Simulation summary

formula	symmetry	experimental value	theory	remark	result
FePO4-II	-	bulk modulus = 104 GPa (high-pressure neutron powder diffraction)	r2SCAN+U	-	frequency-pressure slope of the highest phonon mode 4.9 cm-1/GPa; mode Grüneisen parameter of the highest-frequency phonon 0.44; smallest Gruneisen parameter of phonon modes at 50 cm-1 and above 0.12; B 104 GPa
RbBaTaS4	Pnma	-	r2SCAN+rVV10	-	frequency-pressure slope of the highest phonon mode 8.9 cm-1/GPa; mode Grüneisen parameter of the highest-frequency phonon 0.56; smallest Gruneisen parameter of phonon modes at 50 cm-1 and above 0.14; B 30 GPa
Na3WO4F	Pnma	-	DFT-r2SCAN	-	frequency-pressure slope of the highest phonon mode 6.6 cm-1/GPa; mode Grüneisen parameter of the highest-frequency phonon 0.26; smallest Gruneisen parameter of phonon modes at 50 cm-1 and above -3.7; B 37 GPa
Pb4Zr3TiO12	I4mm	-	DFT-r2SCAN	-	frequency-pressure slope of the highest phonon mode 3.2 cm-1/GPa; mode Grüneisen parameter of the highest-frequency phonon 0.43; B 113 GPa
Fe2MnSi	Fm-3m	-	DFT-r2SCAN	In frozen waves, with the same functional and other k-points, the mode nearest to the one at 353 cm⁻¹ lies at 368, so that frequency is doubtful	frequency-pressure slope of the highest phonon mode 3.0 cm-1/GPa; mode Grüneisen parameter of the highest-frequency phonon 1.90; smallest Gruneisen parameter of phonon modes at 50 cm-1 and above 1.68; B 221 GPa
Ba2GeO4	P21/c	-	DFT-r2SCAN	-	frequency-pressure slope of the highest phonon mode 7.1 cm-1/GPa; mode Grüneisen parameter of the highest-frequency phonon 0.63; smallest Gruneisen parameter of phonon modes at 50 cm-1 and above -0.8; B 68 GPa
In2O(PO4)	P-1	-	DFT-r2SCAN	-	frequency-pressure slope of the highest phonon mode 2.3 cm-1/GPa; mode Grüneisen parameter of the highest-frequency phonon 0.20; smallest Gruneisen parameter of phonon modes at 50 cm-1 and above 0.2; B 94 GPa
NaI	Fm-3m	bulk modulus = 14.9 GPa (ultrasonic)	r2SCAN+rVV10	-	frequency-pressure slope of the highest phonon mode 16.7 cm-1/GPa; mode Grüneisen parameter of the highest-frequency phonon 2.50; smallest Gruneisen parameter of phonon modes at 50 cm-1 and above 2.5; B 19 GPa
V2WSe4S2	P3m1	-	r2SCAN+rVV10	-	frequency-pressure slope of the highest phonon mode 3.4 cm-1/GPa; mode Grüneisen parameter of the highest-frequency phonon 0.26; smallest Gruneisen parameter of phonon modes at 50 cm-1 and above 0.21; B 33 GPa
alpha-B	-	B (alpha-B, rhombohedral, R-3m): bulk modulus = 224 GPa (single crystal, single-crystal XRD under pressure)	DFT-r2SCAN	-	frequency-pressure slope of the highest phonon mode 5.7 cm-1/GPa; mode Grüneisen parameter of the highest-frequency phonon 1.03; smallest Gruneisen parameter of phonon modes at 50 cm-1 and above 0.04; B 214 GPa
Pd2In	Pnma	-	DFT-r2SCAN	-	frequency-pressure slope of the highest phonon mode 3.2 cm-1/GPa; mode Grüneisen parameter of the highest-frequency phonon 2.40; smallest Gruneisen parameter of phonon modes at 50 cm-1 and above 1.4; B 146 GPa
GeSb2Se4	R3m	-	r2SCAN+rVV10	-	frequency-pressure slope of the highest phonon mode 2.1 cm-1/GPa; mode Grüneisen parameter of the highest-frequency phonon 0.31; smallest Gruneisen parameter of phonon modes at 50 cm-1 and above -0.02; B 32 GPa